Simulation summary

CuPbTe2O7 (Pbcm, No. 57) was studied in r2SCAN+U, where its magnitude of the spin contribution to the copper magnetic moment in the presence of SOC equals 0.71 Bohr magnetons. Within r2SCAN shifted to the HSE06 gap, Cs2ZnFe(CN)6 (Fm-3m) is found to have a direct optical absorption onset E_onset at 10 μm⁻¹ of 6.36 eV, a direct-transition absorption coefficient α(589 nm) of 0.00 per μm and a theoretical maximum power conversion efficiency of a 0.5 μm thick solar cell from direct absorption of 0.0 %. K3GdP2O8 (P21/m, No. 11) was studied in r²SCAN, where its enthalpy of formation equals -2.81 eV atom⁻¹. Within HSE, stannite HgCu2GeS4 (I-42m, No. 121) is found to have a cell volume per atom of 20.2 Å³ per atom. Measurements on it find a volume of 19.84 Å³/atom (diffraction). BiGd3O4Br4 (Amm2, No. 38) was studied in r2SCAN+rVV10, where its Curie–Weiss temperature equals -16 K. Fe14CrV (Cmmm, No. 65) was studied in r²SCAN, where its net spin moment equals 1.92 Bohr magnetons per atom. Within r²SCAN, Mn3Ge (I4/mmm, No. 139) (remark: not the ground state; doubtful: it relaxed to a cell whose proportions differ from the given one's by over 8%) is found to have a net spin moment of 2.55 Bohr magnetons per atom. In the lab, Mn3Ge (I4/mmm) shows a saturation moment per atom of 0.23 μB (D0_22, 298 K, composition Mn3.4Ge). Within r²SCAN, Al2Au3La (Cmmm, No. 65) is found to have an ε2^inter(0.5 eV) of 35, an ε2^inter(0.75 eV) of 28, an ε2^inter(1 eV) of 19, an ε2^inter(1.25 eV) of 22, an ε2^inter(1.5 eV) of 20 and an ε2^inter(2 eV) of 17. Within r2SCAN0, CoP2 (P21/c, No. 14) is found to have an enthalpy of formation of -0.35 eV atom⁻¹. Within r²SCAN, BaZrI6O18 (P-1, No. 2) is found to have an E_hull of 0.0 meV atom⁻¹, an atomization energy per atom of 3.53 eV atom⁻¹, a mass per unit volume of 4.83 g/cm^3 and a SOC-corrected formation energy of -0.962 eV atom⁻¹. Within r2SCAN+D4, Al3SbTe3 (Pmm2) is found to have a compression modulus of 35 GPa. Mg2Ir3Zn3 (Amm2) was studied in PET-MAD-S 1.6 (machine-learned potential), where its lowest optical-branch frequency at the BZ center (negative for an imaginary mode) equals 72.27 cm⁻¹. Tc2NiO8 (C2/m, No. 12) was studied in r2SCAN+U+rVV10, where its enthalpy of formation equals -1.34 eV atom⁻¹. Within GGA-PBEsol, Pb3SnIr2 (Pn-3m, No. 224) (+4.5% shear, axes [001] and [110]) (remark: doubtful) is found to have a strain energy per atom of 2.044 meV atom⁻¹. Within r2SCAN + SOC, free holes in K3VO10S2 (P21, No. 4) (remark: The holes are so heavy that they may hop rather than move in bands, which the calculation assumes) is found to have an absolute Seebeck coefficient S(T = 600 K) at doping level N = 1e+18 cm⁻³ of 834 uV/K, an absolute Seebeck coefficient S(T = 600 K) at doping level N = 1e+19 cm⁻³ of 635 uV/K, an absolute Seebeck coefficient S(T = 600 K) at doping level N = 1e+20 cm⁻³ of 437 uV/K and an absolute Seebeck coefficient S(T = 600 K) at doping level N = 1e+21 cm⁻³ of 240 uV/K. Within r²SCAN, RhTiSr (P4/nmm, No. 129) is found to have a CIELAB lightness L* of 74, a redness (a*) of -1, a CIE 1976 b* coordinate of 4 and a chroma in the CIE L*a*b* colour space of 4. Zn3PbS2Se2 (Pm, No. 6) was studied in HSE, where its theoretical E_gap equals 1.81 eV. C5H6AgNO3 (P21/c, No. 14) was studied in r2SCAN+rVV10, where its elastic stiffness constant C46 equals 0.5 GPa. Sc6MgSb2 (P-62m) was studied in r²SCAN, where its unscreened free-electron (Drude) plasma energy equals 1.99 eV, its lowest of the three principal unscreened plasma energies equals 1.48 eV, its lowest plasmon energy equals 14.25 eV, its solar absorptance at zero transmittance equals 52 %, its daylight transmittance of a 10 nm film equals 38 % and its bandwidth of hyperbolic dispersion equals 0.00 eV. Within r²SCAN, SrPO3F (P21/c, No. 14) (evaluated at temperature T = 600 K) is found to have a κph ∥ b of 1.3 W m-1 K-1. Within r²SCAN, a random solid solution of La3Ir0.75Ta0.25O7 (Cmcm, No. 63) is found to have an enthalpy of formation of -3.06 eV atom⁻¹. amorphous (HfO2)0.452(SiO2)0.418(Al2O3)0.13 was studied in r2SCAN+rVV10 (remark: a learned potential made the glass), where its optical relative permittivity ε_opt equals 3.16 and its ε_static equals 10.1. Within r2SCAN + SOC, GaHg2CuTe4 (I-42m, No. 121) (remark: The undoped crystal's own electrons and holes change the coefficient by 10 μV/K or more up to 10¹⁹ per cm³ at 300 K, up to 10¹⁹ at 600 K and up to 10²⁰ at 900 K, and the second set's often at heavier doping and lower temperature too. Those values, of which some even have their sign reversed, hang on the gap, and on giving electrons and holes the same relaxation time. r2SCAN usually makes a gap too narrow) is found to have an intrinsic thermopower at 300 K of -84 uV/K, an intrinsic thermopower at 600 K of -69 uV/K and an intrinsic thermopower at 900 K of -64 uV/K. NiAs-type CuSn (P63/mmc, No. 194) (under biaxial strain of +1% in the (0001) plane) was studied in DFT-LDA, where its near-Fermi-level density of states (DOS, window half-width ≈ 0.2 eV) equals 0.334 states/eV per atom and its ⟨vF⟩ equals 11.66 10⁵ m/s. Within r²SCAN, Pd4IrY5 (P4/mmm, No. 123) is found to have a mean Bader effective charge QB of Y of 1.66 e, a mean Bader effective charge QB of Ir of -1.93 e and a mean Bader effective charge QB of Pd of -1.59 e. Ta5Ge3 (I4/mcm, No. 140) was studied in r²SCAN, where its cell volume per atom equals 16.5 Å³ per atom. Within r²SCAN, the (101) surface of Pd2YSi2 (I4/mmm, No. 139) (outermost layer half a layer of Y, subsurface Pd) is found to have a surface energy per unit area of 1.66 J/m2. Within r²SCAN, Ga2CaGe (Pnma, No. 62) is found to have a ⟨V_Bader⟩(Ca) of 14.9 Å3, a ⟨V_Bader⟩(Ga) of 22.7 Å3 and a ⟨V_Bader⟩(Ge) of 24.6 Å3. Hg3SnS4 (P-43m, No. 215) was studied in r²SCAN, where its cell volume per atom equals 27.8 Å³ per atom. The (001) surface of chalcopyrite ZnSnN2 (I-42d) (ending in Zn (out of ZnSn) over 2 N, from the bulk band edges) was studied in r²SCAN, where its surface electron affinity χ equals 4.73 eV. Within r²SCAN, substitutional Be on the Ga site at the Pt(001)/GaN(0001) interface (0.71×10¹⁴ atoms/cm²) (remark: an idealized interface; this method failed its lab check on Si and Ge) is found to have an electron Schottky barrier height shift, doped minus undoped of 0.03 eV. Within r²SCAN, TiCuSi (P63/mmc) is found to have an enthalpy of formation of -0.51 eV atom⁻¹.